First-principles data

Crystal; Symmetry; System; Functional; Result; measured
orthorhombic O3SnSr; Pnma, no. 62; T = 300 K; r2SCAN; "κL along a 4.9 W/(m·K); lattice contribution to the b-axis thermal conductivity 5.0 W/(m·K); lattice thermal conductivity along the c axis 4.8 W/(m·K)"; thermal conductivity 4.5 W/(m K) (polycrystal, 295 K)
α-MoNiO4; -; T = 300 K; r2SCAN+U; "κL along a 5.2 W/(m·K); lattice contribution to the b-axis thermal conductivity 4.3 W/(m·K); lattice thermal conductivity along the c axis 5.6 W/(m·K)"; -
SrTiN2 (strontium titanium nitride); P4/nmm, no. 129; T = 600 K; r2SCAN; "phononic part of the thermal conductivity 5.4 W/(m·K); monoisotopic lattice thermal conductivity 5.4 W/(m·K); lattice thermal conductivity of a polycrystal with 100 nm grains 4.3 W/(m·K); lattice thermal diffusivity 2.0 mm²/s; constant-volume heat capacity 2.65 MJ/(m³ K); heat-capacity-weighted relative anharmonic linewidth (% of phonon frequency) 3.4"; -
Na2AgF4 (sodium silver fluoride); P2_1/c, no. 14; T = 300 K; r2SCAN; "phononic part of the thermal conductivity 2.6 W/(m·K); monoisotopic lattice thermal conductivity 2.6 W/(m·K); lattice thermal conductivity of a polycrystal with 100 nm grains 2.2 W/(m·K); lattice thermal diffusivity 0.94 mm²/s; constant-volume heat capacity 2.73 MJ/(m³ K); heat-capacity-weighted relative anharmonic linewidth (% of phonon frequency) 4.8"; -
ZrNCl; R-3m; at 300 K; r2SCAN+rVV10; "phononic part of the thermal conductivity 14 W/(m·K); monoisotopic lattice thermal conductivity 15 W/(m·K); lattice thermal conductivity of a polycrystal with 100 nm grains 9.1 W/(m·K); lattice thermal diffusivity 7.4 mm²/s; constant-volume heat capacity 1.92 MJ/(m³ K); heat-capacity-weighted relative anharmonic linewidth (% of phonon frequency) 0.85"; -
Th3N4 (thorium nitride); R-3m, no. 166; T = 600 K; r2SCAN; "κL along a 3.0 W/(m·K); lattice contribution to the b-axis thermal conductivity 3.0 W/(m·K); lattice thermal conductivity along the c axis 2.4 W/(m·K)"; -
Ba7Ti2Ta4O21 (barium titanium tantalum oxide); R-3m, no. 166; T = 300 K; r2SCAN; "phononic part of the thermal conductivity 3.4 W/(m·K); monoisotopic lattice thermal conductivity 3.4 W/(m·K); lattice thermal conductivity of a polycrystal with 100 nm grains 2.6 W/(m·K); lattice thermal diffusivity 1.4 mm²/s; constant-volume heat capacity 2.38 MJ/(m³ K); heat-capacity-weighted relative anharmonic linewidth (% of phonon frequency) 1.9"; -
Se5Te; C2, no. 5; T = 600 K; r2SCAN+rVV10; "κL along a 0.42 W/(m·K); lattice contribution to the b-axis thermal conductivity 0.49 W/(m·K); lattice thermal conductivity along the c axis 1.5 W/(m·K)"; -
Ca3TeSe2; P-3m1; at 300 K; r2SCAN+rVV10; "κL along a 7.3 W/(m·K); lattice contribution to the b-axis thermal conductivity 7.3 W/(m·K); lattice thermal conductivity along the c axis 7.4 W/(m·K)"; -
sulvanite-type Cu3TaTe4; -; T = 600 K; r2SCAN+rVV10; "phononic part of the thermal conductivity 2.3 W/(m·K); monoisotopic lattice thermal conductivity 2.3 W/(m·K); lattice thermal conductivity of a polycrystal with 100 nm grains 1.5 W/(m·K); lattice thermal diffusivity 1.5 mm²/s; constant-volume heat capacity 1.59 MJ/(m³ K); heat-capacity-weighted relative anharmonic linewidth (% of phonon frequency) 3.0"; -
monoclinic O3W; P2_1/c, no. 14; T = 600 K; r2SCAN; "phononic part of the thermal conductivity 3.9 W/(m·K); monoisotopic lattice thermal conductivity 3.9 W/(m·K); lattice thermal conductivity of a polycrystal with 100 nm grains 3.6 W/(m·K); lattice thermal diffusivity 1.4 mm²/s; constant-volume heat capacity 2.79 MJ/(m³ K); heat-capacity-weighted relative anharmonic linewidth (% of phonon frequency) 4.1"; -
MgZnPtO4; Imma; at 600 K; r2SCAN; "phononic part of the thermal conductivity 15 W/(m·K); monoisotopic lattice thermal conductivity 15 W/(m·K); lattice thermal conductivity of a polycrystal with 100 nm grains 8.1 W/(m·K); lattice thermal diffusivity 4.2 mm²/s; constant-volume heat capacity 3.47 MJ/(m³ K); heat-capacity-weighted relative anharmonic linewidth (% of phonon frequency) 1.9"; -
suredaite (PbS3Sn); -; T = 300 K; r2SCAN+rVV10; "κL along a 0.95 W/(m·K); lattice contribution to the b-axis thermal conductivity 3.3 W/(m·K); lattice thermal conductivity along the c axis 0.97 W/(m·K)"; -
InV2O6 (indium vanadium oxide); P-1, no. 2; T = 600 K; r2SCAN+U; "κL along a 2.8 W/(m·K); lattice contribution to the b-axis thermal conductivity 2.3 W/(m·K); lattice thermal conductivity along the c axis 3.4 W/(m·K)"; -
Ba2LuInSe5 (barium lutetium indium selenide); Cmc2_1, no. 36; T = 300 K; r2SCAN+rVV10; "κL along a 3.0 W/(m·K); lattice contribution to the b-axis thermal conductivity 0.93 W/(m·K); lattice thermal conductivity along the c axis 1.3 W/(m·K)"; -
Sr6InCr(BO3)6; R-3; at 300 K; r2SCAN+U; "phononic part of the thermal conductivity 2.8 W/(m·K); monoisotopic lattice thermal conductivity 2.8 W/(m·K); lattice thermal conductivity of a polycrystal with 100 nm grains 2.1 W/(m·K); lattice thermal diffusivity 1.2 mm²/s; constant-volume heat capacity 2.33 MJ/(m³ K); heat-capacity-weighted relative anharmonic linewidth (% of phonon frequency) 2.1"; -
GdRuO4 (gadolinium ruthenium oxide); P-1, no. 2; T = 600 K; r2SCAN; "phononic part of the thermal conductivity 2.1 W/(m·K); monoisotopic lattice thermal conductivity 2.1 W/(m·K); lattice thermal conductivity of a polycrystal with 100 nm grains 1.9 W/(m·K); lattice thermal diffusivity 0.68 mm²/s; constant-volume heat capacity 3.15 MJ/(m³ K); heat-capacity-weighted relative anharmonic linewidth (% of phonon frequency) 4.9"; -
CdZn2S3; Cc; at 300 K; r2SCAN; "phononic part of the thermal conductivity 10 W/(m·K); monoisotopic lattice thermal conductivity 11 W/(m·K); lattice thermal conductivity of a polycrystal with 100 nm grains 4.0 W/(m·K); lattice thermal diffusivity 5.9 mm²/s; constant-volume heat capacity 1.77 MJ/(m³ K); heat-capacity-weighted relative anharmonic linewidth (% of phonon frequency) 1.4"; -
VCl3 (vanadium chloride); P-1, no. 2; T = 600 K; r2SCAN+U+rVV10; "phononic part of the thermal conductivity 2.1 W/(m·K); monoisotopic lattice thermal conductivity 2.1 W/(m·K); lattice thermal conductivity of a polycrystal with 100 nm grains 1.7 W/(m·K); lattice thermal diffusivity 1.2 mm²/s; constant-volume heat capacity 1.75 MJ/(m³ K); heat-capacity-weighted relative anharmonic linewidth (% of phonon frequency) 4.6"; -
NaErO2; C2/c; at 300 K; r2SCAN; "phononic part of the thermal conductivity 5.6 W/(m·K); monoisotopic lattice thermal conductivity 5.6 W/(m·K); lattice thermal conductivity of a polycrystal with 100 nm grains 3.6 W/(m·K); lattice thermal diffusivity 2.1 mm²/s; constant-volume heat capacity 2.65 MJ/(m³ K); heat-capacity-weighted relative anharmonic linewidth (% of phonon frequency) 2.0"; -
MnO6TeY; C2/c, no. 15; T = 600 K; r2SCAN+U; "κL along a 4.2 W/(m·K); lattice contribution to the b-axis thermal conductivity 4.5 W/(m·K); lattice thermal conductivity along the c axis 3.5 W/(m·K)"; -
Ba-Zn-Bi compound Ba2ZnBi2; Ibam, no. 72; T = 300 K; r2SCAN+rVV10; "κL along a 1.4 W/(m·K); lattice contribution to the b-axis thermal conductivity 1.1 W/(m·K); lattice thermal conductivity along the c axis 1.6 W/(m·K)"; -
FeAlF6 (iron aluminum fluoride); R-3, no. 148; T = 600 K; r2SCAN+U; "phononic part of the thermal conductivity 4.3 W/(m·K); monoisotopic lattice thermal conductivity 4.3 W/(m·K); lattice thermal conductivity of a polycrystal with 100 nm grains 3.9 W/(m·K); lattice thermal diffusivity 1.3 mm²/s; constant-volume heat capacity 3.33 MJ/(m³ K); heat-capacity-weighted relative anharmonic linewidth (% of phonon frequency) 4.4"; -
NiCrO4·H2O; C2/c, no. 15; T = 300 K; r2SCAN+U; "phononic part of the thermal conductivity 3.6 W/(m·K); monoisotopic lattice thermal conductivity 3.6 W/(m·K); lattice thermal conductivity of a polycrystal with 100 nm grains 3.0 W/(m·K); lattice thermal diffusivity 1.5 mm²/s; constant-volume heat capacity 2.42 MJ/(m³ K); heat-capacity-weighted relative anharmonic linewidth (% of phonon frequency) 2.8"; -